Task: estimate the r2SCAN result for Laves phase Ti₂Ni₃Si.
Answer: log moment slope with log volume 2.01 and hydrostatic bulk modulus 197 GPa

Task: estimate the r2SCAN result for the NbSb/a-HfO₂ interface (remark: a learned potential made the glass; this method failed a lab check: effective work function on HfO₂).
Answer: effective work function 4.309 eV

Task: estimate the r2SCAN result for MgGaAlF₆ (P312).
Answer: bulk over shear modulus 2.71, longitudinal sound speed 4.69 km/s, transverse sound speed 2.33 km/s, mean sound speed 2.62 km/s, Debye temperature 322 K and minimum lattice thermal conductivity 0.89 W/(m K)

Q: What does HSE06 give for Gd₂V₂O₇ (C2)?
A: The calculated band gap is 2.4 eV.

Task: estimate the r2SCAN result for BaMgZnIn₂ (I4̄m2).
Answer: width of hyperbolic range 0.00 eV and mean interband ε2 from 800 to 2500 nm 19

Task: estimate the HSE06 result for a H interstitial defect in ordered Hg₀.₂₅Cd₀.₇₅S (P4̄3m).
Answer: transition level above valence band (+1/0) 1.65 eV and transition level below conduction band (+1/0) 0.01 eV

Q: What does r2SCAN give for Sc₃Pd₄Al₂ (P3̄m1)?
A: The field gradient Vzz (Al) is -0.38 ×10²¹ V/m², the field gradient's asymmetry (Al) is 0.00, the quadrupole coupling size (Al) is 1.36 MHz and the highest NQR line (Al) is 0.408 MHz.

Task: estimate the PET-OMAD-S (machine-learned potential) result for IrCd₂ (Fm3̄m) (same cell size and shape as IrIn₂).
Answer: lowest optical phonon at the zone centre (negative if imaginary) 128.7 cm⁻¹

Q: What does G₀W₀@r2SCAN give for CdSiP₂ (Pna2₁) (start: r²SCAN)?
A: The least direct gap by G0W0 from r2SCAN is 2.57 eV and the excess of the least direct gap over the band gap by G0W0 from r2SCAN is 0.08 eV.
As measured, CdSiP2 (I-42d) has a smallest direct gap of 2.71 eV (300 K, reflectance spectra).

Q: What does r2SCAN give for Sm₄PdO₇ (P1̄)?
A: The lattice thermal conductivity in its best direction at 300 K by the Boltzmann equation in r2SCAN is 4.46 W/(m K).

Task: estimate the WC result for β-BeO.
Answer: volume 7 Å³/atom
Experiment gives it a volume of 6.97 Å³/atom (diffraction).

Task: estimate the r2SCAN result for Sr₂Cu₄ZnGa₃ (P4̄m2).
Answer: reflectance (450 nm) 65 %, reflectance (550 nm) 72 %, reflectance (633 nm) 69 % and reflectance (650 nm) 69 %

Task: estimate the r2SCAN result for 6H-SiC(0001̄) contacted by WC.
Answer: interface energy 3.01 J/m²

Task: estimate the r2SCAN result for Be2Ge2P3As (C2).
Answer: electron effective mass 0.35 m_e

Q: What does HSE06 give for the (010) surface plane of ordered Sn₀.₅Ge₀.₅Te (Pm) (a half-occupied layer of GeTe termination above SnTe, from the bulk band edges)?
A: The surface ionization energy is 4.3 eV.

Task: estimate the HSE06 + spin-orbit coupling result for electrons in Ca3V2O8 (R-3m).
Answer: highest power factor over relaxation time (300 K) 15 ×10¹⁰ W/(m K² s), highest power factor over relaxation time (600 K) 23 ×10¹⁰ W/(m K² s) and highest power factor over relaxation time (900 K) 24 ×10¹⁰ W/(m K² s)